First-principles data

formula, symmetry, case, theory, remark, result, expt.
barium tantalum tin oxide (Ba₂TaSnO₆), #123, under 4 GPa pressure, HSE03, -, D(E) averaged from about 0.2 eV below to about 0.2 eV above E_F 0.092 states/eV per atom, -
Ti2Nb3CN4, P-6m2, -, MS-PBEl, -, E_f -0.96 eV atom⁻¹, -
YIr₄Zn₈ intermetallic, #139, -, r²SCAN, -, atomic volume 15.5 Å3/atom, -
ZrNb₂Fe₄Co intermetallic, #160, -, r²SCAN, -, net magnetic moment μ 1.21 μB/atom, -
palladium gold antimonide (Pd₆Au₅Sb), #71, -, r²SCAN, -, E_f -0.22 eV atom⁻¹, -
Pb0.491Mg0.509S, Fm-3m, random alloy, HSE, -, calculated bandgap 2.04 eV, -
Al₃Sb/amorphous HfSiO₄ stack, -, -, r²SCAN with HSE06 band edges, a learned potential made the glass; doubtful, hole Schottky barrier 4.934 eV, -
Bi₂ScO₄F, #12, -, r²SCAN, -, lowest zone-center optical phonon frequency (negative if imaginary) 61.47 cm-1; average ε_∞ 5.468; directionally averaged long-wavelength refractive index 2.338, -
GdBe₁₃ intermetallic, #226, "(1 1 0)-oriented surface, top layer a half layer of GdBe, then Be", r²SCAN, -, "shift of the outer Be atoms toward the vacuum, relative to the slab midplane 0.01 Å; shift of the outer Gd atoms toward the vacuum, relative to the slab midplane -0.07 Å", -
BaSrNbWO₆, #216, -, r²SCAN+U, -, max. atomic-sphere spin moment m_s 1.29 μ_B, -
Zn₂Ge₂AsP₃, #5, -, r²SCAN + spin-orbit coupling, -, "Seebeck coefficient S (undoped, DOS scattering, 900 K) 243 uV/K", -
Au₂AsP₂, #12, hole transport, HSE06 + spin-orbit coupling, -, thermoelectric power (TEP) at 900 K with doping of 1e+18 per cubic centimetre -17 uV/K; thermoelectric power (TEP) at 900 K with doping of 1e+19 per cubic centimetre 8 uV/K; thermoelectric power (TEP) at 900 K with doping of 1e+20 per cubic centimetre 143 uV/K; thermoelectric power (TEP) at 900 K with doping of 1e+21 per cubic centimetre 70 uV/K, -
strontium calcium tin selenide (SrCa₂SnSe₄), #10, -, r²SCAN+rVV10 and r²SCAN, -, wavenumber of the most intense infrared band 171 cm-1; intensity of the strongest IR band 429 km/mol; summed IR intensity ΣI_IR 2631 km/mol; highest LO frequency of the IR-active modes 251 cm-1, -
Tl3Zn2SnF9, P-3m1, -, r²SCAN, -, convex hull distance ΔE_hull 49 meV/atom; cohesive energy 3.62 eV atom⁻¹; ρ 7.21 g cm⁻³; DFT+SOC formation energy -2.220 eV atom⁻¹, -
SrPd4Si2, P42/mnm, (100) surface, r²SCAN, -, work function Φ 2.60 eV, -
Ta5Mo, P-3m1, -, SevenNet-0 (machine-learned potential), -, lowest zone-center optical phonon frequency (negative if imaginary) 69.11 cm-1, -
Se2S, C2, electrons, r²SCAN + spin-orbit coupling, -, thermoelectric power (TEP) at 600 K with doping of 1e+18 per cubic centimetre -618 uV/K; thermoelectric power (TEP) at 600 K with doping of 1e+19 per cubic centimetre -422 uV/K; thermoelectric power (TEP) at 600 K with doping of 1e+20 per cubic centimetre -240 uV/K; thermoelectric power (TEP) at 600 K with doping of 1e+21 per cubic centimetre -116 uV/K, -
TaFe intermetallic, #221, ↑↑↓↓ spin order, WC, -, net magnetic moment μ 0.00 μB/atom, -
MgZn5O6, P3m1, -, GW (G0W0 from HSE06), -, calculated E_g (direct) 3.430 eV, -
Sn₂P₂Se₆, #14, -, r²SCAN+rVV10, -, net magnetic moment μ 0.00 μB/atom, -
lanthanum silver fluoride (LaAg₃F₁₂), #167, -, r²SCAN shifted to the HSE06 gap, -, ordinary refractive index at 589 nm 2.11; real part of the refractive index for E ∥ c at 589 nm 1.53, -
BaSi4O9, P-6c2, "As on Si's site, site 6k at 0.45 0.03 0.25", r²SCAN with HSE06 band edges, -, PL band width W(300 K) for electron capture by the 0 state 0.93 eV, -
Na2In2Se3S, C2, -, HSE, -, calculated bandgap 2.49 eV, "NaInS0.5Se1.5 (alloy, R-3m): band gap = 2.48 eV (optical reflectance)"
BaMnAs2O8, C2/m, "(100) surface, 8.1 Å film", HSE, not the ground state, surface energy per unit area 1.42 J/m2, -
åkermanite (Ca₂MgSi₂O₇), -, -, r²SCAN, -, calculated smallest valence-to-conduction band separation at the same k-point 5.70 eV, -
Rh₁₄IrZn intermetallic, #38, 193Ir Mössbauer resonance, r²SCAN, -, Ir isomer shift relative to Ir metal 0.57 mm/s, -
Nd2MoO4(SeO3)2, P-1, -, r²SCAN, -, K_0 72 GPa, -
cesium cadmium indium arsenide (CsCdInAs₂), #12, -, r²SCAN+rVV10, -, electron effective mass 0.16 m_0, -
fluorite-type NiSi₂, #225, Ni-vacancy-assisted migration of Ni-site Ge, r²SCAN, "In r2SCAN the search met a form with two or more host atoms on other elements' sites, 3.1 eV under the path's top", E_m (3D) 3.33 eV; energy at the top of the highest solute-atom jump 0.85 eV, -
yttrium zirconium manganese carbide (YZrMn₂C₂), #115, (0 0 1)-oriented surface, r²SCAN+rVV10, -, surface energy per unit area 2.00 J/m2, -
K2LiHoCl6, P21/c, -, r²SCAN+rVV10, 4f levels left out, convex hull distance ΔE_hull 15 meV/atom; ρ 3.01 g cm⁻³, -
palladium selenide (PdSe₅), #148, -, HSE, -, calculated bandgap 1.92 eV, -